Experiment gives unstrained LuVO4 (I41/amd) a volume of 12.80 Å³/atom (298 K, diffraction). Within HSE, zircon-type LuVO4 (biaxially strained by +1.5% in the (001) plane) is found to have a mean atomic volume of 13 Å³/atom.
tetragonal MnPt5Sb (P4/mmm) was studied in r²SCAN, where its mean atomic volume equals 17 Å³/atom.